Calculated properties

- TaAgO3 in R-3: r2SCAN meta-GGA 4d-projected electron count per Ag site in the occupied bands 9.9, VBM-referenced center of mass of the occupied Ag 4d partial DOS -1.26 eV, 5d-projected electron count per Ta site in the occupied bands 2.3, VBM-referenced center of mass of the occupied Ta 5d partial DOS -4.64 eV, 2p-projected electron count per O site in the occupied bands 4.9, VBM-referenced center of mass of the occupied O 2p partial DOS -3.41 eV
- RhAg3F6 in C2/m: r2SCAN meta-GGA (remark: without LO-TO splitting) highest optical phonon frequency at Γ 515 cm⁻¹
- W2O11P2 in Pnma, O_i center: HSE06 hybrid DFT double donor level (2+/1+) above Ev 1.05 eV, double donor level (2+/1+) below Ec 2.91 eV, donor level (1+/0) above Ev 2.21 eV, donor level (1+/0) below Ec 1.75 eV, transition level (0/2-) above Ev 3.44 eV, transition level (0/2-) below Ec 0.52 eV
- Sr2Ni4Si3Ge in Amm2: MACE-MPA-0 (machine-learned potential) cell volume per atom 17.2 Å^3/atom
- TiSi3C4 in R3m: DFT (PBEsol) cell volume per atom 10.9 Å^3/atom
- ZnC2O4N4H6 in Pc: r2SCAN+rVV10 bulk elastic modulus 30 GPa
- Ti3MgLa2Sr2O12 in P1: r2SCAN with spin–orbit coupling magnitude of the valence-band spin splitting 0.00 meV, conduction-band spin splitting Δc 0.00 meV
- CdMgTe2 in P-4m2: r2SCAN+rVV10 min. optical phonon freq. (Γ point) 43 cm⁻¹, highest zone-centre phonon wavenumber with the longitudinal-optical (LO) correction 284 cm⁻¹
- Ga5P2As3 in R3m: optB88-vdW calculated minimum direct band gap 0.746 eV [lab value: GaAs0.6P0.4 (alloy, F-43m): band gap = 1.91 eV (300 K)]
- Co6MoNb in P-6m2: r2SCAN meta-GGA formation enthalpy 0.05 eV per atom
- RuCaSb in P4/nmm: r2SCAN meta-GGA C11 156 GPa, C12 51.2 GPa, C13 40.7 GPa, C33 103 GPa, C44 25.5 GPa, C66 74.6 GPa
- antifluorite Mg2Si, +2% equibiaxial strain in (111): r2SCAN0 calculated band gap 1.24 eV [lab value: unstrained Mg2Si (cubic, Fm-3m): band gap = 0.77 eV]
- Mg2Mo3O8 in P63mc, Nb on Mo's site: HSE06 hybrid DFT donor level (1+/0) above Ev 1.00 eV, donor level (1+/0) below Ec 1.99 eV, acceptor level (0/1-) above Ev 1.78 eV, acceptor level (0/1-) below Ec 1.21 eV
- Ni6PtPd in P-6m2, ferromagnetic configuration: DFT (PBEsol) cell volume per atom 11.6 Å^3/atom
- AlIn3Sb4 in P-43m, neutral Va_Sb center, antimony-rich environment: r2SCAN+rVV10 formation energy E_f 2.92 eV
- YSbAs2 in Pm: HSE06 hybrid DFT calculated band gap 0.00 eV
- CuPd3Sr2 in P6_3/mmc: r2SCAN meta-GGA 4d-projected electron count per Pd site in the occupied bands 9.6, centre of gravity of the occupied Pd 4d states with respect to the Fermi energy -2.76 eV, 3d-projected electron count per Cu site in the occupied bands 9.8, centre of gravity of the occupied Cu 3d states with respect to the Fermi energy -2.56 eV
- InScLa in P4/nmm, Sn_In center, substitution level 1/8: r2SCAN meta-GGA substitutional energy -0.80 eV
- Ag2PdBa in Cmcm: r2SCAN meta-GGA plasma frequency 3.41 eV, rms band velocity at the Fermi level 5.79 ×10⁵ m/s, product of resistivity and mean free path 25.3 ×10⁻¹⁶ Ω m², lowest free-carrier plasma energy 2.87 eV, max. plasma freq. 3.71 eV, figure of merit ρλ along the optimal transport axis 22.5 ×10⁻¹⁶ Ω m²
- C6H4S4 in P2_1/c: r2SCAN+rVV10 mean atoms-in-molecules (AIM) charge on C -0.22 e, mean atoms-in-molecules (AIM) charge on H 0.11 e, mean atoms-in-molecules (AIM) charge on S 0.22 e
- PtW in Pmma, in the unit cell of VPt: TM average vF 4.261 10⁵ m/s
- Pt5Pd2Hf in Fmmm: r2SCAN meta-GGA average interband ε₂ between 800 and 2500 nm 61
- NiZnNa2F6 in P2_1/c: HSE06 hybrid DFT calculated minimum direct energy gap 6.23 eV
- InAl4As3Sb2 in Cm, neutral In-on-As antisite (site 2 of 3), 30-atom cell: DFT-LDA (remark: doubtful) total magnetization of the cell 0.492 μ_B, largest local spin magnetic moment μ_spin 0.066 μ_B
- Pd2IrY3 in Cmmm: r2SCAN meta-GGA ε1 at 633 nm -5.6, imaginary part of the dielectric function at 633 nm 9.8
- KSr2Ti2OsO9 in P-3m1: r2SCAN+U spin-spiral energy gain over the lowest collinear state 9.8 meV per magnetic atom, spin-spiral rotation angle per unit length 433 ° per nm, spin-spiral period length 2π/q 8 Å, canting angle from collinear alignment of the spin spiral's closest spins that rotate relative to each other 60 degrees
- Bi2Ca2O7 in C2/m: DFT (PBEsol) cell volume per atom 17.4 Å^3/atom
- V2ZrBaO8 in P-3m1, valence-band holes: HSE06 with spin–orbit coupling absolute Seebeck coefficient S(T = 900 K) at doping level N = 1e+18 cm⁻³ 784 μV K⁻¹, absolute Seebeck coefficient S(T = 900 K) at doping level N = 1e+19 cm⁻³ 586 μV K⁻¹, absolute Seebeck coefficient S(T = 900 K) at doping level N = 1e+20 cm⁻³ 389 μV K⁻¹, absolute Seebeck coefficient S(T = 900 K) at doping level N = 1e+21 cm⁻³ 206 μV K⁻¹
- InAs(100) (F-43m)/Sr4As2O(110) (I4/mmm): r2SCAN+rVV10 with HSE06 band edges valence-band offset (film minus the substrate) 0.31 eV, conduction-band offset (film minus the substrate) -1.14 eV
- ZrSe3 in Cmcm, (110)-oriented surface, top layer Se, then Zr, from the bulk band edges: r2SCAN+rVV10 conduction band minimum below the vacuum level 4.66 eV
- LaNi2NO5 in P-1: r2SCAN+U theoretical density 5.27 g/cc, energy relative to competing phases 74 meV atom⁻¹, total density of states (TDOS) at EF 0.08 per eV per atom
- tetragonal CuBa2Tl2O6: r2SCAN meta-GGA modulus of rigidity 41.3 GPa, Young's modulus (Y) 106 GPa, Poisson ratio 0.29, theoretical density 7.95 g/cc, incompressibility K 82.7 GPa, A^U 0.04 [lab value: density = 8.06 g/cm³]